Computed values

At the HSE06 level, H at an interstitial site (H_i) in hexagonal CaAgP in P-62m, #189 shows a donor level (1+/0) above Ev of 0.15 eV and a donor level (1+/0) below Ec of 0.00 eV.
At the r2SCAN+U level, Ti3V2Sb(PO4)6 in R3 shows a volume magnetization μ0M of 0.13 T.
According to r2SCAN+rVV10, monoclinic Cs2GeB4S9 in C2, #5 has a CB effective mass me* at 9° from the a* direction of 0.66 m0, an electron effective mass along the b axis of 1.1 m0 and an electron mass 9° off the c-axis of 5.8 m0.
According to r2SCAN+rVV10, amorphous Zr63Si29Hf8 oxide (remark: a learned potential made the glass) has an ε∞ of 3.93 and a relative permittivity εr (static) of 16.4.
According to r2SCAN, half-Heusler MgNiBi in F-43m (remark: metallic, and in good metals electrons carry most of the heat) has an electron thermal conductivity ke at 300 K (WF law) of 74 W/(m K), a ratio of bulk modulus to shear modulus of 1.99, a vl of 4.00 km s⁻¹, a transverse speed of sound of 2.20 km s⁻¹, a mean sound velocity vm of 2.45 km s⁻¹, a Debye temperature θD of 269 K and a κL,min of 0.64 W/(m K).
When Rb2KScF6 (P21/c) is measured, the volume is 18.16 Å³/atom (150 K, diffraction). At the r2SCAN level, monoclinic Rb2KScF6 shows a volume of 18.2 A^3/atom.
At the PBEsol level, Fe7Pt6 in R-3m shows a polycrystalline transverse sound velocity of 2.147 km s⁻¹ and a Debye characteristic temperature from elastic data of 305.2 K.
According to r2SCAN, Ca3Pu2TaN6 in C2/m has a computed band gap including spin-orbit coupling of 0.00 eV.
According to r2SCAN+rVV10, monoclinic C14H9ClN4O2 in P21, #4 has a volume of 10.6 A^3/atom.
At the r2SCAN level, hexagonal Sc3Cu2Hg4 in P-6, #174 shows a density of 10.31 g/cc, a decomposition energy (negative if stable) of 21 meV atom⁻¹, a cohesive energy Ec of 2.75 eV per atom and a DOS(EF) of 0.53 per eV per atom.
At the r2SCAN+rVV10 level, rhombohedral CsAg2InCl6 in R3, #146 shows an electron effective mass in the ab plane of 0.40 m0 and an electron effective mass along c of 0.52 m0.
At the r2SCAN+rVV10 level, triclinic RbSiS3 in P-1, #2 shows a ΔE_hull of 66 meV atom⁻¹, a cohesive energy Ec of 3.97 eV per atom and a density of 2.77 g/cc.